Simulation summary

cubic NaH (Fm-3m) (at 6 GPa) was studied in DFT (PBEsol) (remark: without LO-TO splitting), where its highest phonon wavenumber at q = 0 (without LO–TO splitting) equals 698 cm-1. When NaH (Fm-3m) at ambient pressure is measured, the highest zone-centre phonon is 500.3 cm⁻¹ (powder, zone-centre TO phonon).